Simulation summary

K2SiBrI5 [I4mm] / PBEsol / V/N: 36.7 Å³ per atom
Ga3As2SCl [R3m] / vdW-DF3-opt2 / ρ: 4.29 g/cc / DOS at EF: 0.027 per eV per atom
Sr-Cu-Ag compound SrCu4Ag [Cmmm] / PBEsol with the coupling to phonons / γ: 7.54 mJ/(mol K²)
GeO2 [I4/mcm] / r2SCAN+rVV10 / V/N: 13.3 Å³ per atom; vs measured: GeO2 (P42/mnm): volume 9.20 Å³/atom (diffraction)
orthorhombic FeV2O4 / r2SCAN+U / V/N: 10.8 Å³ per atom; vs measured: FeV2O4 (Fd-3m): volume 10.79 Å³/atom (diffraction)
Ge3Si [P-3m1], -1% isotropic strain within the (11-20) plane / LDA / strain energy per atom: 2.426 meV per atom / ⟨σ∥⟩ (tension positive): -1.853 GPa
NaInS2 (sodium indium sulfide) [R-3m] / PBEsol / V/N: 20.7 Å³ per atom; vs measured: volume 20.76 Å³/atom (diffraction)
Tl6O2Se [P31m] / r2SCAN+rVV10 / conduction-band effective mass: 0.36 m₀
zinc-blende BN, -1% isotropic strain within the (110) plane / PBEsol / conduction-band effective mass: 0.38 m₀
orthorhombic perovskite CaCoO3 [Pnma] / r2SCAN+U / ρ: 4.53 g/cc / formation energy ΔEcp relative to the most competing phases: 102 meV per atom / DOS at EF: 0.04 per eV per atom
SrGaAsO [P63mc] / r²SCAN / V/N: 20.7 Å³ per atom
Ag4BrCl3 [Pm-3m] / B3LYP / calculated E_gap: 2.46 eV
Cs3Nb(O2)4 [I-42m] / r2SCAN+rVV10 / V/N: 18.4 Å³ per atom
Li-Ba-Sr-Pt compound LiBaSrPt3 [R3m] / rev-vdW-DF2 / ρ: 11.03 g/cc / formation energy ΔEcp relative to the most competing phases: 31 meV per atom / DOS at EF: 0.62 per eV per atom
Hf2TiN3 (hafnium titanium nitride) [I4/mmm] / PBE / V/N: 11.2 Å³ per atom
2H-LiNbS2, at a pressure of 6 GPa / PBEsol (remark: without LO-TO splitting) / highest Γ-point phonon frequency: 512 1/cm